Simulation summary

θ-TaN [P-6m2], +1.5% uniaxial strain along [1-100]
functional: GGA-PBEsol
unit-cell edge length a: 2.954 Å
c lattice constant: 2.865 Å
crystallographic density Dx: 15.10 g/cm³
⟨dNN⟩: 2.216 Å
shortest Ta–neighbor distance in the first coordination shell: 2.216 Å
first-shell Ta bond distance (max.): 2.231 Å
experiment: TaN (WC type, P-6m2): a = 2.933, c = 2.864 Å (formed under pressure); unstrained TaN (ε, hexagonal, P-62m): density = 14.3 g/cm³

monoclinic (SClF2)(AsF6) [P21]
functional: r2SCAN+D4
crystallographic density Dx: 2.87 g/cm³
formation energy with respect to competing phases: 16 meV atom⁻¹

rhombohedral Cs2OsO4Cl2 [R3m]
functional: r2SCAN+rVV10
cell volume per atom: 28.6 Å^3/atom

orthorhombic Si2ON2 [Cmc21]
functional: r²SCAN
ratio of the largest to the smallest principal lattice thermal conductivity at 300 K calculated with r2SCAN: 1.3
smallest principal value of the lattice thermal conductivity tensor at 300 K calculated with the r²SCAN functional: 76.11 W/(m·K)

tetragonal In2GaAlSb4 [P-42m]
functional: PET-OMAD-S (machine-learned potential)
remark: without LO-TO splitting
highest-frequency Γ mode without LO–TO splitting: 294 cm^-1

hexagonal NaMo3Te3 [P63/m]
functional: r2SCAN+rVV10
cell volume per atom: 24.4 Å^3/atom

trigonal HfWSi [P3m1]
functional: GGA-PBEsol
crystallographic density Dx: 12.43 g/cm³
⟨dNN⟩: 2.547 Å
unit-cell edge length a: 3.268 Å
c lattice constant: 5.639 Å
mean distance d_avg of the 6 nearest atoms from the Si site: 2.583 Å

orthorhombic CaIn2Sn2 [Cmmm]
functional: GGA-PBE
cell volume per atom: 27.2 Å^3/atom

FeAs2 [Pnnm]
functional: r²SCAN
cell volume per atom: 15.0 Å^3/atom
experiment: volume = 15.19 Å³/atom (diffraction)

L12 TaCo3 [Pm-3m], +2% uniaxial strain along [001], other dimensions held
functional: EAM (force field)
ΔE vs. the undeformed cell: 4.314 meV atom⁻¹
stress along the uniaxial loading direction (positive for tension): 5.473 GPa

rhombohedral K7As3 [R3m]
functional: HSE
total magnetic moment per atom: 0.00 μB per atom

orthorhombic NaCrH3 [Pnma]
functional: r²SCAN
crystallographic density Dx: 2.61 g/cm³
atomisation energy per atom: 2.42 eV per atom
N(EF): 0.06 per eV per atom

TaNb [P4/nmm]
functional: PET-OMAD-S (machine-learned potential)
cell volume per atom: 17.6 Å^3/atom

3C-SiC, -2% uniaxial strain along [001]
functional: GGA-PBE
cell volume per atom: 10.3 Å^3/atom
experiment: unstrained SiC (F-43m): volume = 10.35 Å³/atom (diffraction)

Al2PAs [P-4m2], +4.5% biaxial strain in the (001) plane
functional: GGA-PBEsol
bulk modulus: 66 GPa

trigonal CaZn2P2 [P-3m1], -3% uniaxial strain along [0001], other dimensions held
functional: LDA (VWN)
orientationally averaged effective hole mass (harmonic average): 0.232 m_0